DFT results

* tetragonal YLiO₂ [I4₁/amd]: GGA-PBE highest hole effective mass in any crystal direction 36.92 mₑ, density of states effective mass of holes mdh 6.20 mₑ, splitting between the top two valence bands at the VBM 0.00 eV, minimum energy spacing between the highest and second-highest valence bands near the band edge 0.00 eV
* Sr2ZnO2Cl2 [I4/mmm]: HSE06, on the structure from r2SCAN+rVV10, of the electrons alone, at long wavelengths HSE06-calculated refractive-index anisotropy Δn 0.005, HSE06 refractive index 1.851
* α-bismuth monoiodide [C2/m]: HSE calculated energy band gap 1.2 eV [observed: band gap 0.17 eV (roughly, a direct gap, at 80 K, by angle-resolved photoemission, on a single crystal)]
* scandium nickel borocarbide [I4/mmm]: r²SCAN crystallographic density Dx 5.43 g/cm^3, signed distance to the hull of all other phases (positive above) -13 meV/atom, cohesive energy per atom 6.09 eV atom⁻¹, D(EF) 0.54 per eV per atom
* Sr4O3(O2) [R-3m]: r²SCAN E_form -2.5 eV atom⁻¹
* Ta₂BSe₂ [P6₃/mmc]: r2SCAN+rVV10 cell volume per atom 19 Å3/atom
* 3R-WS2 [R3m], sheet, 2 layers: vdW-DF-cx (remark: doubtful) surface electron affinity 3.9 eV
* InMg₄Ca₅ [R3̄m]: r²SCAN crystallographic density Dx 2.25 g/cm^3, signed distance to the hull of all other phases (positive above) 39 meV/atom, cohesive energy per atom 2.16 eV atom⁻¹, D(EF) 0.62 per eV per atom